First-principles data

In the lab, Cr2N (P-31m) shows a = 4.752, c = 4.429 Å. r2SCANh gives chromium heminitride (space group P-31m, No. 162) a lattice parameter a of 4.964 Å and a lattice parameter c of 4.593 Å.

DFT (r2SCAN) predicts that Al6(BO3)5F3 (space group P63/m) has a stiffness coefficient c11 of 319 GPa, a stiffness coefficient c12 of 102 GPa, a stiffness coefficient c13 of 67.6 GPa, a stiffness coefficient c33 of 360 GPa and a stiffness coefficient c44 of 86.9 GPa.

hybrid DFT (HSE06) gives the Mg–vacancy complex (MgGa–VN) in wurtzite gallium mononitride (space group P63mc, No. 186) a total magnetic moment in charge state +2 of 0 Bohr magnetons and a total magnetic moment in charge state 0 of 0 Bohr magnetons.

DFT (PBEsol) gives NaZr2PTe2 (space group R-3m, No. 166) an E_form of -1.19 eV atom⁻¹.

r2SCAN+rVV10 predicts that the HgCdTe2(100) [P-4m2] [zincblende (110)]/Sr2Si(100) [Pnma] interface has a work of separation (WoS) of 1.32 J/m2, a minimum atom–atom distance between film and substrate of 2.56 Å and an interfacial dipole shift of 2.05 eV.

r2SCAN+rVV10 with HSE06 band edges gives Ca4P2O(001) [I4/mmm] with a Sr4P2O(001) [I4/mmm] overlayer a band offset VBM(Sr4P2O) − VBM(Ca4P2O) of -0.0920 eV and a band offset CBM(Sr4P2O) − CBM(Ca4P2O) of -0.223 eV.

In the lab, KH (Fm-3m) shows a volume of 23.15 Å³/atom (diffraction). PBEsol+D3(BJ) predicts that rock-salt potassium hydride has a cell volume per atom of 20.4 Å^3/atom.

MS2 gives Heusler Ru2MnGa (space group Fm-3m) a cell volume per atom of 12.9 Å^3/atom.